Computed values

orthorhombic Fe13Co3 (#38) by r²SCAN → ⟨q_Bader⟩(Fe) 0.05 e, ⟨q_Bader⟩(Co) -0.21 e
YRh2Ir (R-3m) by r²SCAN → unscreened Drude plasma frequency ħω_p 3.44 eV, minimum Drude plasma frequency over polarization directions 3.30 eV, lowest bulk plasmon energy 9.92 eV, localized surface plasmon resonance quality factor −ε_1/ε_2 at 633 nm 0.43, opaque-surface solar absorptance α_sol 33 %, luminous transmittance T_lum for a 10 nm thin film 18 %
tetragonal LaRhPdSbAs(100) slab (#129), 17.9 Å thick film by HSE12 → theoretical bandgap 0.00 eV
monoclinic LSO(20-1) covered by trigonal hafnium disulfide (0001) by r2SCAN+rVV10 with HSE06 band edges → hole barrier from the film into the substrate 1.48 eV, electron barrier from the substrate into the film -3.19 eV
orthorhombic BiNS2F6 (#65) by revPBE0 → theoretical bandgap 3.69 eV
cubic HfAuAl (#216) by r²SCAN (remark: signs depend on the cell's orientation) → Pockels tensor component r41 2.36 pm/V
cubic germanium(100) covered by rock-salt magnesium oxide (100) by HSE (remark: this method missed its lab check) → electron barrier from the substrate into the film 4.73 eV [measured: the interface of Ge with MgO: conduction band offset = 3.48 eV (MgO's edge is the higher, from measured valence offset and band gaps 7.83 and 0.67 eV, XPS core-level)]
trigonal Sc3AgAl3Ge2 (#157), neutral Sc-on-Al antisite defect, 27-atom supercell, elemental reference states by r²SCAN → E_form 0.30 eV
RbPuO4 (P21/c) by r2SCAN+U → absolute value of the spin moment μ_S at the Pu site (SOC included) 0.93 μB
tetragonal Sc2PtAl (#123) by r²SCAN → bulk resistivity times mean free path along the axis where the product is largest 24.6 ×10⁻¹⁶ Ω m²
tetragonal CaAl2Se4(100) slab (#97), 14.9 Å thick film by PET-MAD-S 1.6 (machine-learned potential) → surface formation energy 0.19 J m⁻²
hexagonal aluminum diboride (0001)/trigonal beryllium fluoride (10-10) junction by r2SCAN+rVV10 (remark: this method failed a lab check: work of separation) → interfacial work of separation 0.414 J m⁻²
hexagonal Hf3Zr3MnBi2 (#189) by r²SCAN → number of 6s electrons per bismuth atom in filled states 1.6, bismuth 6s band centre (filled states only, Fermi level at zero) -11.90 eV, number of 6p electrons per bismuth atom in filled states 3.6, bismuth 6p band centre (filled states only, Fermi level at zero) -3.62 eV
tetragonal TaNb4Cu4Si4 (#87), neutral Nb vacancy, simulation box of 26 atoms by GGA-PBEsol → electronic density of states near the Fermi level (within about 0.4 eV) 0.419 states/eV per atom
pyrochlore Bi2Ru2O7, double counting: following, bands: pbesol, kelvin: 600 by PBEsol+DMFT at 600 K with no U on the anions → magnetic-ion share of the DMFT DOS at the gap edge where that share is smaller (0 if gapless or if a wide band sets the gap) 0.00 %
Na3Rh(NO2)6 (R-3m), holes by HSE06 with spin–orbit coupling → thermopower at 900 K for a doping level of 1e+18 cm⁻³ 806 μV/K, thermopower at 900 K for a doping level of 1e+19 cm⁻³ 608 μV/K, thermopower at 900 K for a doping level of 1e+20 cm⁻³ 409 μV/K, thermopower at 900 K for a doping level of 1e+21 cm⁻³ 208 μV/K
orthorhombic PdCuAl3 (#36) by r²SCAN → imaginary dielectric function ε_2 (interband only) at 0.5 eV 58, imaginary dielectric function ε_2 (interband only) at 0.75 eV 50, imaginary dielectric function ε_2 (interband only) at 1 eV 66, imaginary dielectric function ε_2 (interband only) at 1.25 eV 54, imaginary dielectric function ε_2 (interband only) at 1.5 eV 36, imaginary dielectric function ε_2 (interband only) at 2 eV 34
monoclinic WRuIr2Pt (#8) by r²SCAN → mass density 19.75 g/cc, formation energy with respect to competing phases 153 meV per atom, cohesive energy 6.99 eV per atom, electronic density of states at the Fermi level N(E_F) 0.81 per eV per atom
BiAsOS2 (Ima2) by DSH → theoretical smallest direct gap 1.383 eV
orthorhombic La2In3Si (#25) by r²SCAN → width of the hyperbolic frequency range 0.00 eV, absorptive part ε_2 of the interband dielectric function averaged from 800 to 2500 nm 26
foordite SnNb2O6 by optB86b-vdW → volume per atom 13.0 Å³ per atom [measured: volume = 12.87 Å³/atom (diffraction)]
rhombohedral LaBi2Te4I (#160) by HSE → theoretical bandgap 1.44 eV
orthorhombic Sr2Ni3 (#64) by r²SCAN → elastic stiffness constant C11 100 GPa, elastic stiffness constant C12 43.4 GPa, elastic stiffness constant C13 53.6 GPa, elastic stiffness constant C22 77.5 GPa, elastic stiffness constant C23 40.3 GPa, elastic stiffness constant C33 101 GPa
rhombohedral BaPbHf2O6 (#146) by DD-r2SCANH with spin-orbit coupling → offset of the lowest direct gap above the band gap computed with DD-r²SCANH 0.10 eV